{"compound": "Ag2HgGeTe3S", "space_group": "Cm", "method": "r2SCAN+rVV10", "calculated band-gap energy [eV]": 0.35}
{"compound": "Al2C", "space_group": "P63/mmc", "method": "HSE06", "calculated band-gap energy [eV]": 0.38}
{"compound": "Cs2NaIrF6", "space_group": "R-3m", "method": "HSE06", "calculated band-gap energy [eV]": 4.75}
{"compound": "Hf4AgHgN2", "space_group": "P-6m2", "system": "1 + 1 superlattice", "method": "HSE12+SOC", "calculated band-gap energy [eV]": 0.00}
{"compound": "ordered Cs0.5Rb1.5AuBi", "space_group": "Pm", "method": "mBEEF", "calculated band-gap energy [eV]": 0.96}
{"compound": "SrHg4F10", "space_group": "I4/m", "method": "HSE06", "calculated band-gap energy [eV]": 3.49}
{"compound": "La3Pt2Zn9", "space_group": "Immm", "method": "r2SCAN", "calculated band-gap energy [eV]": 0.00}
{"compound": "C11H11BrO2", "space_group": "P-1", "method": "HSE06", "calculated band-gap energy [eV]": 3.57}
{"compound": "RbCuZrS3", "space_group": "Cmcm", "system": "using the r²SCAN-relaxed structure", "method": "r2SCAN with its own U and V", "calculated band-gap energy [eV]": 1.43, "experiment": "band gap 1.44 eV (diffuse reflectance)"}
{"compound": "KVTeO5", "space_group": "P21/c", "method": "r2SCAN+rVV10", "calculated band-gap energy [eV]": 3.46}
{"compound": "AuSn5Ge", "space_group": "Cm", "method": "r2SCAN", "calculated band-gap energy [eV]": 0.00}
{"compound": "Yb2GeSe4", "space_group": "P21/m", "method": "HSE06", "calculated band-gap energy [eV]": 1.09}
{"compound": "C7H2NBr2Cl", "space_group": "P21/m", "method": "HSE06", "calculated band-gap energy [eV]": 4.02}
{"compound": "Ca5Bi2", "space_group": "C2/c", "method": "HSE06", "calculated band-gap energy [eV]": 0.00}
{"compound": "Hg2Be3S2Te3", "space_group": "Imm2", "method": "HSE06", "calculated band-gap energy [eV]": 0.83}
{"compound": "CsPO2S", "space_group": "P-1", "method": "HSE06", "calculated band-gap energy [eV]": 5.56}
{"compound": "TiMnFeGa", "space_group": "F-43m", "method": "HSE06", "calculated band-gap energy [eV]": 0.00}
{"compound": "MoSi3C4", "space_group": "Pmm2", "system": "Pm ordered phase", "method": "HSE06", "calculated band-gap energy [eV]": 0.00}
{"compound": "Ca2AgSbO6", "space_group": "P21/m", "method": "HSE06", "calculated band-gap energy [eV]": 1.75}
{"compound": "K2PdF4", "space_group": "C2/m", "system": "(1 1 0) facet, 10.0 Å thick", "method": "MS1", "calculated band-gap energy [eV]": 2.59}
{"compound": "Ba2Se3", "space_group": "Cmc21", "method": "HSE06", "calculated band-gap energy [eV]": 2.19}
{"compound": "TiCoPtIn", "space_group": "F-43m", "method": "HSE06", "calculated band-gap energy [eV]": 0.00}
{"compound": "ScNbO4", "space_group": "C2/m", "system": "+2.4% biaxial strain in the (001) plane, other dimensions held", "method": "PBEsol", "calculated band-gap energy [eV]": 3.15, "experiment": "unstrained ScNbO4 (monoclinic wolframite-type, P2/c): band gap 4.8 eV (powder, UV-vis diffuse reflectance)"}
{"compound": "NiRh2PtAl4", "space_group": "R-3m", "method": "r2SCAN", "calculated band-gap energy [eV]": 0.00}
{"compound": "Ca2NiPtO6", "space_group": "P21/c", "method": "HSE06", "calculated band-gap energy [eV]": 0.00}
{"compound": "ordered Ga0.6Al0.4As0.2Sb0.8", "space_group": "Imm2", "system": "under uniaxial strain of +1.5% in the [010] direction, other dimensions fixed", "method": "HSE06", "calculated band-gap energy [eV]": 0.87}
{"compound": "Ti2SeO", "space_group": "P-62m", "method": "WC", "calculated band-gap energy [eV]": 0.00}
{"compound": "Mg2MnBr6", "space_group": "R-3", "method": "evGW@r2SCAN", "calculated band-gap energy [eV]": 6.54}
{"compound": "Sc4Pt3Al16", "space_group": "P4/mmm", "method": "r2SCAN", "calculated band-gap energy [eV]": 0.00}
{"compound": "Ti3C2Si", "space_group": "P63/mmc", "method": "HSEsol", "calculated band-gap energy [eV]": 0.00, "experiment": "band gap 0 eV (a metal, no gap)"}
{"compound": "YGaTiS5", "space_group": "P-1", "system": "no spin", "method": "r2SCAN+rVV10", "calculated band-gap energy [eV]": 0.79}
{"compound": "Cu2WO5", "space_group": "C2/m", "method": "HSE06", "calculated band-gap energy [eV]": 3.34}